Calculated properties

CsHg2F5 (Immm) was studied in r2SCAN meta-GGA, where its effective mass of electrons equals 0.44 m_0. Within r2SCAN meta-GGA, rhombohedral TlYO2 (R-3m, No. 166) is found to have a formation energy per atom of -2.57 eV per atom. Within r2SCAN meta-GGA, orthorhombic ZrOsP (Pnma, No. 62) (remark: metallic, and in good metals electrons carry most of the heat) is found to have a Pugh's ratio B/G of 1.95, a vl of 6.01 km s⁻¹, a transverse acoustic velocity of 3.32 km s⁻¹, a mean sound velocity vm of 3.70 km s⁻¹, a Debye temperature TD of 442 K and a minimal lattice thermal conductivity (k_min) of 1.1 W/mK. half-Heusler TmNiBi was studied in r2SCAN meta-GGA, where its formation energy per atom equals -0.76 eV per atom. alpha-anhydrous cadmium sulfate was studied in r2SCAN meta-GGA, where its cV(298 K) equals 0.479 J/g·K. cubic WRh3 (Pm-3m, No. 221) was studied in SCAN, where its average volume per atom equals 13.9 Å³/atom. Measurements on WRh3 (P63/mmc) find a volume of 14.00 Å³/atom (diffraction). Within r2SCAN+U, Li2VWO6 (P1) is found to have an electron occupation of the 3d subshell per vanadium atom of 2.9, an occupied V 3d band centre relative to the VBM of -3.75 eV, an electron occupation of the 5d subshell per tungsten atom of 3.0, an occupied W 5d band centre relative to the VBM of -5.78 eV, an electron occupation of the 2p subshell per oxygen atom of 4.9 and an occupied O 2p band centre relative to the VBM of -3.95 eV. A defect pair of Mo at the W position and O at the S position in tungstenite (tungsten(IV) sulfide) (P63/mmc, No. 194) was studied in HSE06 hybrid DFT, where its binding energy Eb (energy released on pairing) for EF at the VBM equals -0.05 eV, its binding energy Eb (energy released on pairing) for EF at midgap equals -0.05 eV, its binding energy Eb (energy released on pairing) for EF at the CBM equals -0.05 eV and its binding energy Eb (energy released on pairing) for neutral pair from neutral constituents equals -0.05 eV. Np2H2I3Cl (P3m1) was studied in r2SCAN+rVV10, where its effective mass of electrons equals 2.00 m_0. Within HSE06 hybrid DFT, the (101) surface plane of tetragonal ZnAl2Se4 (zinc aluminum selenide) (I-42m, No. 121) (4.9 Å slab) is found to have a calculated minimum direct band gap of 2.623 eV. Measurements on bulk ZnAl2Se4 (I-4) find a band gap of 3.68 eV (single crystal, 10 K, direct, from A exciton series limit, E||c, excitonic reflection spectra). Within r2SCAN meta-GGA, orthorhombic ZrPd2Pt5 (Fmmm, No. 69) is found to have a worst-axis resistivity scaling figure of merit ρ0 × λ of 13.9 ×10⁻¹⁶ Ω m². tetragonal VCo4Al5 (P4/mmm, No. 123) was studied in r2SCAN+SOC, where its local orbital moment on V for spin quantisation along the c axis equals -0.015 μB and its orbital moment per V atom (M ∥ a) equals -0.018 μB. Within r2SCAN meta-GGA, the (001) surface plane of orthorhombic TcAl6 (Cmcm, No. 63) (outermost layer 2 Al, subsurface Al) is found to have an E_vac − EF of 4.53 eV. Within r2SCAN meta-GGA, tetragonal BaSr2In2O6 (I4mm, No. 107) is found to have a maximum clamped-ion Pockels coefficient of 0.24 pm/V. Within r2SCAN meta-GGA, monoclinic Na3LaNd2Te6 (C2/m, No. 12) is found to have a binding energy Eb of the Frohlich hole polaron of 35 meV and a Fröhlich binding energy for electrons of 31 meV. Co2(TeO3)F2 (Pnma) (at 600 K) was studied in r2SCAN+U, where its phonon thermal conductivity in the a direction inside one 100 nm grain equals 1.7 W/mK, its phonon thermal conductivity in the b direction inside one 100 nm grain equals 2.7 W/mK and its lattice thermal conductivity along the c axis within a single 100 nm grain equals 1.6 W/mK. La3YV4O16 (C222) was studied in r2SCAN meta-GGA, where its Fröhlich α (electrons) equals 3.05, its electron polaron binding energy equals 189 meV, its polaron mass for electrons equals 2.4 m_0 and its effective LO phonon energy ħω_LO equals 59 meV. Within HSE06 hybrid DFT, Ir3Fe (P63/mmc) (remark: not the ground state) is found to have a calculated bandgap of 0.00 eV. Within HSE06 hybrid DFT, rhombohedral Be2(NH3)B2N2F4 (R3, No. 146) (remark: or more) is found to have a HSE06 hole effective mass along the heaviest direction of 50 m_0. Within r2SCAN+rVV10, monoclinic V3As2Se3 (Pm, No. 6) (remark: the magnetic order is undecided) is found to have a maximum on-site magnetic moment of 2.25 μB, a saturation magnetization of 0.02 T and a magnitude of the spin polarization at the Fermi level of 7 %. triclinic Li4Bi2O5 (P-1, No. 2) was studied in r2SCAN shifted to the HSE06 gap, where its absorption threshold for vertical transitions at α = 1 μm⁻¹ equals 3.62 eV, its calculated onset energy in excess of the band gap Eg equals 0.07 eV, its absorption threshold for vertical transitions at α = 10 μm⁻¹ equals 3.97 eV, its α_dir(589 nm) equals 0.00 per μm and its ideal solar cell efficiency η (thickness L = 0.5 μm, direct absorption) equals 0.8 %. Within r2SCAN meta-GGA, monoclinic LaFe3Al9 (C2/m, No. 12) is found to have a g(EF) of 0.35 per eV per atom. orthorhombic Nb2MoO8 (Cmm2, No. 35) (biaxial ε∥ = +1%, (001) plane) was studied in r2SCAN meta-GGA, where its effective mass of electrons equals 2.48 m_0. rhombohedral In4Sn3 (R-3m, No. 166) was studied in r2SCAN meta-GGA, where its lightness (L*) equals 95, its CIE a* equals 0.00, its b* (CIELAB color) equals 0.00 and its CIELAB chroma equals 0.00.